largely disordered Pt₃La on a zirconia substrate, with 4.5 interfacial O atoms per nm²
functional: r2SCAN with HSE06 band edges
remark: a learned potential made the glass; doubtful
ΦBp: 3.387 eV

orthorhombic Cu₂ZnSI₂ [Cmc2₁]
functional: r2SCAN+rVV10
avg. Bader charge (Cu): 0.41 e
avg. Bader charge (Zn): 0.88 e
avg. Bader charge (S): -0.90 e
avg. Bader charge (I): -0.40 e

YbPtZn [Pnma]
functional: r2SCAN
incompressibility: 101 GPa

tetragonal MgRh₂Al [P4/mmm]
functional: MACE-MPA-0 (machine-learned potential)
mean atomic volume: 14.4 Å³/atom

LaYO2Te [I4mm]
functional: r2SCAN
maximum phonon frequency: 557 cm⁻¹
maximum longitudinal phonon frequency at the Gamma point: 543 cm⁻¹
phonon band centre: 235 cm⁻¹
TD derived from the average phonon frequency: 450 K
width of the widest forbidden frequency range between phonon bands: 63 cm⁻¹
vibrational zero-point energy: 43.7 meV/atom

monoclinic TlCeO(PO₄) [C2/c]
functional: r2SCAN
convex hull distance ΔE_hull: 52 meV/atom
cohesive energy per atom: 5.58 eV per atom
ρ_calc: 5.88 g/cm³
spin-orbit-corrected formation energy per atom: -2.601 eV per atom

cubic Bi₃Ga₅O₁₂ [Ia-3d], Ga-on-Bi antisite, at the chemical potential limit most favorable to the defect
functional: r2SCAN with HSE06 band edges
remark: further charges may be stable
energy of formation for net charge 0 with the electron chemical potential at the VBM: 1.78 eV
energy of formation for net charge -1 with the electron chemical potential at the VBM: 5.25 eV
energy of formation for net charge -2 with the electron chemical potential at the VBM: 8.22 eV

hexagonal Ti₃Fe₂Ga₃ [P-62m]
functional: PBEsol
lowest zone-center optical phonon frequency (negative if imaginary): 121.1 cm⁻¹

orthorhombic Ca₃(BH₄)₃(BO₃) [Cmc2₁]
functional: r2SCAN
nearest-neighbour bond length d(H–B): 1.21 Å
nearest-neighbour bond length d(B–O): 1.37 Å
nearest-neighbour bond length d(Ca–O): 2.30 Å

(11-20)-oriented rhombohedral Bi₆IrO₁₂ surface [R-3]
functional: PBEsol
surface ionization energy: 4.30 eV

hexagonal Sr₆GaN₅ [P6₃/mcm]
functional: r2SCAN
E_form: -0.76 eV per atom

rhombohedral La₃O₃Se [R-3]
functional: r2SCAN+rVV10
shear modulus: 44 GPa
Young's modulus (Y): 113 GPa

P-4m2 InGaAs2(112) [zincblende (110)] on Fd-3m Ge(110), fit 3
functional: r2SCAN+rVV10 with HSE06 band edges
remark: not checked against measurements
VBO (InGaAs₂ relative to Ge): -0.45 eV
CBO (InGaAs₂ relative to Ge): -0.56 eV

K3NaPa2Te6 [C2/m]
functional: r2SCAN+rVV10
total magnetic moment per atom: 0.00 μB per atom

monoclinic KNa₃Au₂Sb₂ [Pm]
functional: r2SCAN+rVV10
E_form: -0.51 eV per atom

h-Fe₇C₃
functional: r2SCAN
Fe 3d partial density of states at the Fermi level per eV per Fe atom: 0.57
C 2p partial density of states at the Fermi level per eV per C atom: 0.12

cubic MoSi [Pm-3m]
functional: LDA
D(E) averaged from about 0.2 eV below to about 0.2 eV above EF: 1.094 states/eV per atom
mean carrier speed at the Fermi energy: 4.772 10⁵ m/s

orthorhombic Te₂SeO₇ [Pmn2₁]
functional: r2SCAN+rVV10 with HSE06 band edges
p-type doping limit above the VBM: 0.91 eV

monoclinic Sr₆GaN [C2/m]
functional: r2SCAN+rVV10
ħω_p: 2.04 eV
rms Fermi velocity ⟨v_F²⟩^(1/2): 3.07 ×10⁵ m/s
product of electrical resistivity ρ and carrier mean free path λ: 38.7 ×10⁻¹⁶ Ω m²
lowest plasma frequency ωp: 1.53 eV
maximum plasma energy ħω_p: 2.34 eV
ρλ product along the best axis: 31.5 ×10⁻¹⁶ Ω m²

tetragonal VB [I4₁/amd], pressurized to 10 GPa
functional: PET-OMat-S (machine-learned potential)
mean atomic volume: 8.8 Å³/atom
measured: VB (Cmcm) at ambient pressure: volume = 9.16 Å³/atom (295 K, diffraction)

orthorhombic V₆WCr₅ [Cmmm]
functional: r2SCAN
vanadium 3d occupation number per atom: 3.9
centroid of the occupied V 3d PDOS (EF = 0): -1.60 eV
tungsten 5d occupation number per atom: 5.2
centroid of the occupied W 5d PDOS (EF = 0): -2.20 eV
chromium 3d occupation number per atom: 5.2
centroid of the occupied Cr 3d PDOS (EF = 0): -1.62 eV

trigonal Zn₅HgSe₃Te₃ [P3m1]
functional: r2SCAN
lattice constant a: 4.217 Å
c-axis lattice parameter: 20.83 Å
ρ_calc: 5.938 g/cm³
nearest-neighbor distance averaged over all atoms: 2.532 Å
minimum distance from Hg to its nearest neighbors: 2.658 Å
longest Hg–neighbour distance in the first coordination sphere: 2.797 Å

K2Tl3Cl5 [C2/m]
functional: HSE06
computed band gap: 3.31 eV

trigonal ordered In₀.₁₂₅Ga₀.₈₇₅N [P3m1]
functional: HSE06
total magnetic moment per atom: 0.00 μB per atom